Computed values

[PBEsol] ScCuSn (space group P63mc): resistivity at 300 K = 19.0 μΩ cm
[PBEsol] TiTaOs2 (space group Fm-3m, no. 225): resistivity at 300 K = 42.6 μΩ cm
[PBEsol] ZrWN (space group P3m1, no. 156) (remark: doubtful): resistivity at 300 K = 18.9 μΩ cm
[r2SCAN] ditantalum silicide (space group P-3m1, no. 164): resistivity at 300 K = 22.1 μΩ cm [measured: Ta2Si (C16, I4/mcm): resistivity = 124 μΩ cm]
[PBEsol] fluorite-type PtGa2 (space group Fm-3m, no. 225): resistivity at 300 K = 11.1 μΩ cm [measured: resistivity = 19.05 μΩ cm (single crystal, 293 K, four-probe)]
[r2SCAN] Au (space group Fm-3m), +3% biaxial strain in the (110) plane, other dimensions held: resistivity at 300 K = 4.8 μΩ cm [measured: unstrained Au (fcc, Fm-3m): resistivity = 2.4 μΩ cm (293 K)]
[PBEsol] MoB (space group Cmcm), on the lattice of NbB: resistivity at 300 K = 22.1 μΩ cm [measured: unstrained MoB (β, Cmcm): resistivity = 25 μΩ cm (298 K)]
[PBEsol] YSnGe (space group Cmcm, no. 63): resistivity at 300 K = 17.1 μΩ cm